Calculated properties

Cu₂FeSn₃S₈ in R3̄m, T = 600 K by r2SCAN → median phonon MFP for thermal transport 28 nm, median speed of heat-carrying phonons 2.6 km s⁻¹, median heat-carrier lifetime 9.5 ps
SrRuRhB₂ in I4̄m2 by r2SCAN → atomic volume 17 Å3/atom
GaAl₂N₃ in P4/nmm, under biaxial strain of +1.2% in the (110) plane by r2SCAN → calculated E_gap 2.7 eV; vs observed: GaAl2N3 (alloy, P63mc): band gap = 4.87 eV (film, optical transmittance and reflectance)
PbGe₂As₂ in R3̄m by optB86b-vdW → mass density 7.27 g/cm^3, decomposition energy ΔEd (compound minus competing phases) 53 meV/atom, Fermi-level density of states 0.30 per eV per atom
Ca₃Ag₂In₇ in R3̄m by r2SCAN → Ca 3d contribution to N(EF) in states per eV per Ca atom 0.37, Ag 4d contribution to N(EF) in states per eV per Ag atom 0.037, In 5s contribution to N(EF) in states per eV per In atom 0.070, In 5p contribution to N(EF) in states per eV per In atom 0.33
Sc₁₂Ni₅Al in Immm by r2SCAN → CIELAB lightness L* 78, CIE a* 0.00, CIELAB b* (+ yellow, − blue) 5, chroma C* 5
C₁₀H₆Cl₆HgN₂ in P4̄b2 by r²SCAN+rVV10 → mean Bader basin volume V_Bader of Hg 18.8 Å³, mean Bader basin volume V_Bader of C 9.8 Å³, mean Bader basin volume V_Bader of N 13.3 Å³, mean Bader basin volume V_Bader of H 5.6 Å³, mean Bader basin volume V_Bader of Cl 31.1 Å³
Hf₂MnSi₂ in C2/m by r2SCAN → Hf 5d contribution to N(EF) in states per eV per Hf atom 0.63, Mn 3d contribution to N(EF) in states per eV per Mn atom 1.00, Si 3p contribution to N(EF) in states per eV per Si atom 0.11
Y2Pt2Ge in C2/c by r2SCAN → atomic volume 20 Å3/atom
Pt₅Zn₂Sn in Pbam by HSE06 → calculated E_gap 0.0 eV
DyAgSe2 in I41md by r²SCAN shifted to the HSE06 gap → refractive index extrapolated to infinite wavelength 2.75, clamped-ion dielectric permittivity ε(∞) 7.55, real part of the complex refractive index at 589 nm 3.04, Δn (long-wavelength limit) 0.116, birefringence at 589 nm 0.158, energy at which direct absorption first reaches 1 per micrometre 2.59 eV
C₁₂H₁₁BrN₂O₂S in P1̄ by r²SCAN+rVV10 → per-atom electron population of the occupied C(2p) states 2.7, C 2p-band center vs. VBM (occupied states) -5.12 eV, per-atom electron population of the occupied H(1s) states 0.6, H 1s-band center vs. VBM (occupied states) -6.38 eV, per-atom electron population of the occupied O(2p) states 4.8, O 2p-band center vs. VBM (occupied states) -3.75 eV
Ti3Pt3Pb2Si in P3m1, on the lattice of Ti3Pt3Ge2Si by DD-RSH-CAM → calculated E_gap 1.1 eV
amorphous tantalum lanthanum oxide (Ta₀.₅₇La₀.₄₃O₂.₀₇) by r²SCAN with HSE06's shift (remark: a learned potential made the glass) → calculated optical band gap (Tauc) 5.023 eV, RI at 633 nm 2.053
Zn₄TeSe₃ in I4̄2m by r²SCAN+rVV10 → mass density 5.47 g/cm^3, cohesion energy 2.91 eV/atom
La₃BeInS₇ (101̄0) in P6₃, outermost layer half a plane of In, subsurface S by r2SCAN → average surface stress (fxx + fyy)/2 (positive in tension) 0.5 N/m
Y2NiIrZn in Imm2 by r2SCAN → minimum Ni–Zn interatomic distance 2.51 Å, minimum Ni–Ir interatomic distance 2.57 Å, minimum Y–Ni interatomic distance 2.84 Å
WSn₃S₄Se₄ in R3m, neutral vacancy on the sulfur sublattice (V(S)) (next to 3 Sn), calculated in a cell of 48 atoms by r2SCAN → D(E) averaged from about 0.4 eV below to about 0.4 eV above EF 0.244 states/eV per atom
K₃Pr₂AcO₆ in C2/m by r2SCAN (remark: 4f levels left out) → energy above the convex hull 3 meV/atom, mass density 5.31 g/cm^3, ΔEf with SOC -2.770 eV/atom
NaClF₆ in C2/m by r²SCAN shifted to the HSE06 gap → refractive index extrapolated to infinite wavelength 1.73, clamped-ion dielectric permittivity ε(∞) 2.99, real part of the complex refractive index at 589 nm 1.79, Δn (long-wavelength limit) 0.018, birefringence at 589 nm 0.021, Vd 16
LiIn₂VCl₅ in Cmc2₁ by r²SCAN+U+rVV10 → mean combined spin moment of each V atom and the polarization it induces 3 μB
BaLa₂MnSe₅ in I4/mcm by r²SCAN+rVV10 → energy above the convex hull 0.0 meV/atom, cohesion energy 5.14 eV/atom, mass density 5.83 g/cm^3
Pd₈Ga₂P in C2/m by r2SCAN → unscreened intraband plasma energy 3.55 eV, smallest principal Drude plasma energy ħω_p 2.82 eV, LSPR quality factor −ε′/ε″ (λ = 633 nm) 0.21, solar absorptance αs (opaque) 40 %, light transmittance τv of a 10 nm layer 27 %, hyperbolic window width 0.00 eV
Ba₂Sn₃Ge in Pmm2 by r2SCAN → mean net atomic charge of Ba from Bader analysis 1.26 e, mean net atomic charge of Sn from Bader analysis -0.58 e, mean net atomic charge of Ge from Bader analysis -0.79 e
InAl4N3As2 in R3m by r2SCAN → mass density 4.349 g/cm^3, mean nearest-neighbour (NN) spacing 2.018 Å, length of lattice vector a 3.523 Å, length of lattice vector c 44.18 Å, d_avg (Al site to first-shell neighbours) 2.025 Å
Ni₃Ga₂S₂ in R3̄m by r2SCAN → unscreened intraband plasma energy 3.40 eV, smallest principal Drude plasma energy ħω_p 3.17 eV, lowest plasmon frequency 19.58 eV, solar absorptance αs (opaque) 50 %, light transmittance τv of a 10 nm layer 34 %, hyperbolic window width 0.00 eV
Pb2ZrTiO6 in R3m, H on O's site, site 9b at 0.17 0.83 0.29, in the growth that favours it most by r²SCAN with HSE06 band edges → formation energy at the VBM for charge state +1 -0.18 eV, formation energy at the VBM for charge state 0 3.06 eV, formation energy at the VBM for charge state -1 6.73 eV
Ba₅P₄ in Cmce, under biaxial strain of -1.5% in the (001) plane by PBEsol (remark: doubtful) → average ε∞ 10.53, direction-averaged n(0) 3.245
Ag₃PSe₄(010) [Pmn2₁]/Ac₂O₃(0001) [P3̄m1] by r²SCAN+rVV10 with HSE06 band edges → VBO (Ag₃PSe₄ relative to Ac₂O₃) 0.559 eV, CBO (Ag₃PSe₄ relative to Ac₂O₃) -2.99 eV
AgMnCrS4 in Imma by r2SCAN → rms displacement of Cr along the a axis at 298 K 0.086 Å, root-mean-square displacement of chromium atoms along b at 298 K 0.081 Å, rms displacement of Cr along c at 298 K 0.085 Å, rms displacement of S along the a axis at 298 K 0.090 Å, root-mean-square displacement of sulfur atoms along b at 298 K 0.088 Å, rms displacement of S along c at 298 K 0.090 Å
Sr3NiNb2O9 in P-3m1, (01-12) surface, ending in half a plane of O over SrNbO by r²SCAN+U → m_loc of the uppermost Ni sites 1.67 μB
V1.5Cr0.5O3 in C2/c, random alloy by r²SCAN+U → mixing enthalpy ΔH_mix 6.3 meV/atom, solid-solution interaction parameter W 0.083 eV per shared site, net spin magnetization 0.00 μB per atom, mass density 4.98 g/cm^3, relative volume of mixing ΔV_mix/V_Vegard 0.0 %